In the lab, NiI2 (R-3m) shows an ordered moment of 1.6 μB (for Ni, 4.2 K, neutron diffraction).
Task: estimate the vdW-DF2 result for CdCl2-type NiI2 (R-3m).
Answer: local spin moment on Ni 1.28 μB